| Crystal | Symmetry | Theory | Formation energy from the elements [eV per atom] | measured |
|---|---|---|---|---|
| AlSiF7 | Imma | r²SCAN | -3.53 | - |
| BaTiSi3O9 | P63 | r²SCAN | -3.17 | - |
| rhombohedral CaZrSe₂ | R3̄m | r²SCAN | -1.72 | - |
| hexagonal Rb₂PdPb₆ | P6̄2m | r²SCAN+rVV10 | -0.20 | - |
| Sr3BeSiP4 | C2 | r²SCAN | -1.00 | - |
| rhombohedral CsRbO₆Br₂ | R3m | GGA-PBEsol | -0.72 | - |
| Na2Sr(CO3)2 | P1 | r²SCAN | -2.10 | - |
| VWN | P4/nmm | GGA-PBE | -0.34 | - |
| MnPtGe | P63/mmc | r²SCAN | -0.44 | - |
| triclinic MgTa₂(BO₃)₄ | P1̄ | r²SCAN | -2.77 | - |
| Ti2O3 | Immm | r²SCAN+U+rVV10 | -3.15 | Ti2O3 (R-3c): formation enthalpy -3.153 eV/atom (298 K, Kubaschewski thermochemical tables) |
| monoclinic LaB₃O₆ | P2₁ | HSE | -2.88 | - |